{"formula": "Hf2NbMn8Al", "sg": "P3m1", "xc": "DFT (r2SCAN)", "bulk modulus B_0 [GPa]": 87}
{"formula": "C8H16N2O2", "sg": "P2_1/c", "xc": "r2SCAN+rVV10", "bulk modulus B_0 [GPa]": 12}
{"formula": "WRh2", "sg": "Cmcm", "xc": "SevenNet-0 (machine-learned potential)", "bulk modulus B_0 [GPa]": 300}
{"formula": "Ca2MgSi2O7", "sg": "P-42_1m", "xc": "AM05", "bulk modulus B_0 [GPa]": 86, "measured": "bulk modulus 93.5 GPa (powder, synchrotron X-ray diffraction)"}
{"formula": "BaPd2Al2", "sg": "I4/mmm", "xc": "DFT (r2SCAN)", "bulk modulus B_0 [GPa]": 50}
{"formula": "EuPb", "sg": "P4/mmm", "xc": "DFT (r2SCAN)", "bulk modulus B_0 [GPa]": 39}
{"formula": "NaNiAsO4", "sg": "R-3", "xc": "r2SCAN+U+rVV10", "bulk modulus B_0 [GPa]": 82}
{"formula": "TaMoMn4", "sg": "F-43m", "xc": "DFT (r2SCAN)", "bulk modulus B_0 [GPa]": 119}
{"formula": "La6GeSe2S3", "sg": "C2/m", "xc": "r2SCAN+rVV10", "bulk modulus B_0 [GPa]": 77}
{"formula": "ZrBi2", "sg": "Pnnm", "xc": "r2SCAN+rVV10", "bulk modulus B_0 [GPa]": 78}
{"formula": "Ti3Zn3C", "sg": "Fd-3m", "xc": "DFT (r2SCAN)", "bulk modulus B_0 [GPa]": 141}
{"formula": "ilmenite-type MnTiO3", "xc": "r2SCAN+U", "bulk modulus B_0 [GPa]": 176, "measured": "bulk modulus 170 GPa"}